First-principles data

formula	symmetry	case	functional	remark	result	measured
Ac(CN₂)Cl	#11	-	HSE06	-	calculated minimum direct band gap 5.44 eV; density 5.79 g/cm3; decomposition energy (negative if stable) -45 meV per atom	-
Y₃SbP₂	#164	-	r²SCAN	-	average interband contribution to Im(ε) in the 800–2500 nm range 7.9	-
Sr₆YAl(BO₃)₆	#148	-	r²SCAN	-	B rms vibrational amplitude per axis at 0 K 5.2 pm; B rms vibrational amplitude per axis at 300 K 7.5 pm; O rms vibrational amplitude per axis at 0 K 5.8 pm; O rms vibrational amplitude per axis at 300 K 8.9 pm; Al rms vibrational amplitude per axis at 0 K 4.4 pm; Al rms vibrational amplitude per axis at 300 K 6.7 pm	-
LiInP₂O₇ (lithium indium pyrophosphate)	#4	-	r²SCAN	-	main component V_zz of the EFG tensor at Li 0.142 ×10²¹ V/m²; EFG asymmetry (Li) 0.75; magnitude of the Li quadrupole coupling constant 0.137 MHz; highest nuclear quadrupole resonance frequency of lithium 0.075 MHz; main component V_zz of the EFG tensor at In 2.97 ×10²¹ V/m²; EFG asymmetry (In) 0.71	-
hexagonal FeInO₃(112̄0) surface	-	-	r2SCAN+U	-	surface energy γ 1.39 J/m²	-
SrCa₈As₆	#148	interstitial H, at the allowed chemical potentials that minimize its formation energy	r2SCAN+rVV10 with HSE06 band edges	-	formation energy for E_F in the middle of the band gap 1.07 eV	-
CsCuCl₃ (caesium copper trichloride)	#12	-	r2SCAN+rVV10	-	volume per atom 26.1 Å³/atom	CsCuCl3 (P6122): volume = 26.94 Å³/atom (diffraction)
amorphous Ti55Bi45 oxide	-	-	r2SCAN+rVV10	a learned potential made the glass; this method failed its lab check; its conductivities tend to be low	k_AF (T = 600 K) 0.884 W m⁻¹ K⁻¹	-
La₄SiO₈	#62	T/K = 300	r²SCAN	-	phononic part of the thermal conductivity 2.2 W m⁻¹ K⁻¹; κ_lat without phonon-isotope scattering 2.2 W m⁻¹ K⁻¹; lattice contribution to the thermal conductivity with 100 nm grains 1.8 W m⁻¹ K⁻¹; lattice thermal diffusivity α_L 1.0 mm²/s; ρc_v 2.13 MJ/(m³ K); heat-capacity-weighted relative anharmonic linewidth (% of phonon frequency) 2.3	-
ordered Sr₀.₅Ca₀.₅S	#123	+3% equibiaxial strain in (001)	r2SCAN+D3(BJ)	-	volume per atom 26.4 Å³/atom	-
Co₂Ni₉Zn	#123	-	r2SCAN+SOC	-	magnetization due to electron spin 0.89 T	-
antiperovskite tetracobalt nitride	-	at a pressure of 16 GPa	SCAN	-	magnetic moment 1.31 μB per atom	-
Sr7CaPd2O12	R32	-	r²SCAN	-	upper limit of the phonon spectrum 585 cm^-1; maximum ω_LO(Γ) 585 cm^-1; average phonon frequency 287 cm^-1; Debye temperature from the first moment of the phonon density of states 551 K; largest phonon band gap 10 cm^-1; zero-point energy correction 53.4 meV per atom	-
V₂PdGa	#123	-	r²SCAN	-	ε_1 at 633 nm 7.7; ε_2 at 633 nm 20	-
TaPd₁₂Sn₃	#123	-	r²SCAN	-	interband contribution to ε_2 at 0.5 eV 43; interband contribution to ε_2 at 0.75 eV 32; interband contribution to ε_2 at 1 eV 39; interband contribution to ε_2 at 1.25 eV 55; interband contribution to ε_2 at 1.5 eV 46; interband contribution to ε_2 at 2 eV 36	-
HfTi2AlN	Cmcm	-	r²SCAN	-	mean Bader basin volume V_Bader of Hf 16.3 Å3; mean Bader basin volume V_Bader of Ti 11.6 Å3; mean Bader basin volume V_Bader of Al 22.7 Å3; mean Bader basin volume V_Bader of N 11.6 Å3	-